First-principles data

Suzuki phase Na6MnCl8 | DFT-PBEsol | largest local spin magnetic moment μ_spin: 4.337 μB
BaSrNiWO6 (F-43m) | DFT-r2SCAN | largest local spin magnetic moment μ_spin: 1.696 μB
CsCl-type CoSi (Pm-3m), Ni substituting for Co, 1 in 16 | DFT-PBE | largest local spin magnetic moment μ_spin: 0.664 μB
PdNi (Pmmn), alternating spin-up and spin-down (110) planes | revPBE | largest local spin magnetic moment μ_spin: 0.594 μB
tetragonal CuMnAs (P4/nmm), +3% biaxial strain in the (001) plane, other dimensions held | DFT-PBE | largest local spin magnetic moment μ_spin: 3.632 μB | strain energy: 11.90 meV per atom | mean in-plane stress (negative in compression): 4.369 GPa [measured: CuMnAs (tetragonal Cu2Sb type, P4/nmm): ordered moment 3.6 μB (film, for Mn, 300 K, neutron diffraction)]
NiClBr, ultrathin sheet, bilayer, one layer rotated by 180°, Cl directly above Ni | DFT-HSE06 | largest local spin magnetic moment μ_spin: 1.610 μB
lanthanum gadolinium oxide (P3m1) | DFT-PBE | largest local spin magnetic moment μ_spin: 6.774 μB
Pb2Bi2Fe2ZrTiO12 (C2) | DFT-PBEsol (remark: not the ground state) | largest local spin magnetic moment μ_spin: 3.883 μB